Compound, Symmetry, Case, Method, Remark, Result, measured
cubic InAl, "Fd-3m, #227", -, DFT-PBEsol, -, average volume per atom 21.6 Å³ per atom, -
orthorhombic Cs2PtTe2, "Immm, #71", -, hybrid DFT (HSE06), -, calculated band-gap energy 1.77 eV, -
Al4AsSb3, P-43m, -, PBE+D3(BJ), doubtful, static dielectric constant κ 12.9, -
hexagonal RhSCl, "P6_3mc, #186", -, r²SCAN+D4, -, E_form -0.78 eV per atom, -
scheelite lanthanum niobate(001), -, t_film = 8.6 Å, PBE0@PBE, -, calculated minimum direct band gap 6.716 eV, "bulk LaNbO4 (monoclinic fergusonite, C2/c): band gap = 4.35 eV (powder, UV-vis diffuse reflectance)"
YTeCl, P4/nmm, "gap: HSE06, wavelength: 589, thickness: 500", "r²SCAN with independent particles and HSE06's gap, where absorption reaches 1 per μm", 0.32 eV above the gap, threshold energy hν for an absorption coefficient of 1 per micron 1.56 eV, -
orthorhombic Na2CdCl4, "Pbam, #55", -, HSE06@PBE, -, calculated largest energy gap near the Fermi level 5.056 eV; calculated energy gap between occupied and unoccupied states 5.056 eV, -
tetragonal Li2SbTe5, "P4/mmm, #123", "wavelength: 800, thickness: 10", "PBEsol, from the optical spectrum", -, ħω_p (Drude) 4.96 eV, -
orthorhombic Na5PS4Br2, "Amm2, #38", -, DD-RSH-CAM with spin-orbit coupling, -, calculated band-gap energy 5.44 eV, -
monoclinic Sn3Ge5S4Se4, "Pm, #6", "2D form, 1-layer", rev-vdW-DF2, -, energy of cleavage 0.50 J m-2, -
rhombohedral PbSnSe2, "R-3m, #166", uniaxial [11-20] strain of +1.2%, DFT-PBEsol, -, energy difference ΔE with respect to the unstrained lattice 0.740 meV atom⁻¹; stress along the uniaxial loading direction (positive for tension) 0.714 GPa, -
rock-salt CsCl, Fm-3m, -, DFT (r2SCAN), -, calculated minimum direct band gap 5.497 eV, CsCl (Pm-3m): band gap = 8.0 eV
rhombohedral Ru5Ir, "R32, #155", -, SevenNet-l3i5 (machine-learned potential), -, lowest zone-center optical phonon frequency (negative if imaginary) 98.32 cm⁻¹, -
tetragonal KPd4B4, "I4/m, #87", -, DFT-PBE, -, volumetric mass density 6.75 g/cc; E_hull (compound itself excluded from the hull) 163 meV atom⁻¹; cohesive energy per atom 4.55 eV per atom; DOS at the Fermi level 0.36 per eV per atom, -
tetragonal yttrium fluoroselenide (YSeF), "P4_2/mmc, #131", -, DFT (r2SCAN), -, volumetric mass density 4.35 g/cc; E_hull (compound itself excluded from the hull) 37 meV atom⁻¹; cohesive energy per atom 5.69 eV per atom, -
LuSBr, Pmmn, -, r²SCAN+rVV10, -, magnetic moment per atom 0.00 μB/atom, -